DFT results

RuAl<sub>2</sub> (space group I4/mmm)
functional: PBEsol
bulk modulus: 179 GPa

simple cubic Bi (space group Pm-3m)
functional: PBEsol
bulk modulus: 54 GPa
experiment: Bi (R-3m): bulk modulus = 31.5 GPa (300 K)

K<sub>2</sub>SrTa<sub>2</sub>O<sub>7</sub> (space group I4/mmm)
functional: r2SCAN
bulk modulus: 111 GPa

rock-salt strontium sulfide (space group Fm-3m)
functional: PBEsol
bulk modulus: 53 GPa
experiment: bulk modulus = 58 GPa (powder)

NbVIr<sub>6</sub> (space group Fm-3m)
functional: PBE
bulk modulus: 319 GPa

EuIr<sub>6</sub>B<sub>4</sub> (space group P6/mmm)
functional: r2SCAN
bulk modulus: 240 GPa

GaAl2P2As (space group I-4m2)
functional: PBEsol
bulk modulus: 81 GPa

InAl<sub>2</sub>P<sub>2</sub>Sb (space group P3m1)
functional: PBEsol
bulk modulus: 62 GPa